## YAu2Ga (space group #166)
r2SCAN meta-GGA results
imaginary part of the dielectric constant due to interband transitions at 0.5 eV: 69
imaginary part of the dielectric constant due to interband transitions at 0.75 eV: 60
imaginary part of the dielectric constant due to interband transitions at 1 eV: 32
imaginary part of the dielectric constant due to interband transitions at 1.25 eV: 21
imaginary part of the dielectric constant due to interband transitions at 1.5 eV: 16
imaginary part of the dielectric constant due to interband transitions at 2 eV: 7.3

## MoTi2SiC4 (space group #156)
r2SCAN meta-GGA results
calculated VBM–CBM gap: 0.00 eV

## ordered Mg0.8Cd0.2Te (space group #119)
r2SCAN meta-GGA results
remark: doubtful: two programs disagree under PBEsol
coefficient of linear expansion at 300 K averaged over the three principal axes: 4.782 ppm/°C

## CuInSn (space group #166)
r2SCAN meta-GGA results
lattice constant a: 4.494 angstrom
cell length c: 21.99 angstrom
ρ_calc: 7.696 g/cc
average nearest-neighbour interatomic distance: 2.730 angstrom
shortest nearest-neighbor distance: 2.723 angstrom

## Dy on AlSb(001)
r2SCAN with HSE06 band edges results
remark: this method failed a lab check: a barrier's change between two contacts on one III–V crystal; this method failed a lab check: a barrier's change between two nitrides or other such compounds on Si or Ge; 4f levels left out
n-type SBH: 0.42 eV
p-type SBH: 1.16 eV

## paraelectric hexagonal yttrium manganate
r2SCAN+U results
V/N: 12.5 Å³/atom
observed: YMnO3 (P63cm): volume = 12.49 Å³/atom (diffraction)

## ordered Hf0.5Zr0.5O2 (space group #7), scandium–fluorine complex (Sc_Hf–F_O), chemically ordered alloy
r2SCAN meta-GGA results
lowest calculated energy vs. the NN pair (charge 0, separation 3.55 Å): 0.30 eV
lowest calculated energy vs. the NN pair (charge 0, separation 3.74 Å): 0.32 eV
lowest calculated energy vs. the NN pair (charge 0, separation 4.45 Å): 0.30 eV
lowest calculated energy vs. the NN pair (charge 0, separation 4.74 Å): 0.33 eV
lowest calculated energy vs. the NN pair (charge 0, separation 4.77 Å): 0.33 eV
lowest calculated energy vs. the NN pair (charge 0, separation 4.81 Å): 0.31 eV

## PdPt6Ag (space group #38)
r2SCAN meta-GGA results
number of 4d electrons per palladium atom in filled states: 9.3
occupied Pd 4d band center relative to the Fermi level: -2.58 eV
number of 5d electrons per platinum atom in filled states: 9.0
occupied Pt 5d band center relative to the Fermi level: -3.13 eV
number of 4d electrons per silver atom in filled states: 9.8
occupied Ag 4d band center relative to the Fermi level: -4.26 eV